G0W0 from HSE06 gives orthorhombic SrPdZrSe3 in No. 63 (start: HSE06) a least direct gap by G0W0 from HSE06 of 0.30 eV and an excess of the least direct gap over the band gap by G0W0 from HSE06 of 0.00 eV. G0W0 from HSE06 gives Ba2BeH6 in P3m1 (start: HSE06) a least direct gap by G0W0 from HSE06 of 5.16 eV and an excess of the least direct gap over the band gap by G0W0 from HSE06 of 0.47 eV. G0W0 from HSE06 gives Cs2PbO3 in Cmcm a least direct gap by G0W0 from HSE06 of 3.87 eV and an excess of the least direct gap over the band gap by G0W0 from HSE06 of 0.03 eV. G0W0 from HSE06 gives orthorhombic RbYCdO3 in No. 63 (start: HSE06) a least direct gap by G0W0 from HSE06 of 4.70 eV and an excess of the least direct gap over the band gap by G0W0 from HSE06 of 0.16 eV. G0W0 from HSE06 predicts that trigonal LiBeSi2P in No. 156 (start: HSE06) has a least direct gap by G0W0 from HSE06 of 2.68 eV and an excess of the least direct gap over the band gap by G0W0 from HSE06 of 1.08 eV. G0W0 from HSE06 gives MgAl2S4 in Pc (start: HSE06) a least direct gap by G0W0 from HSE06 of 5.94 eV and an excess of the least direct gap over the band gap by G0W0 from HSE06 of 0.02 eV. Measurements on MgAl2S4 (Pnma) find a band gap of 4.14 eV (single crystal, 300 K, optical energy gap).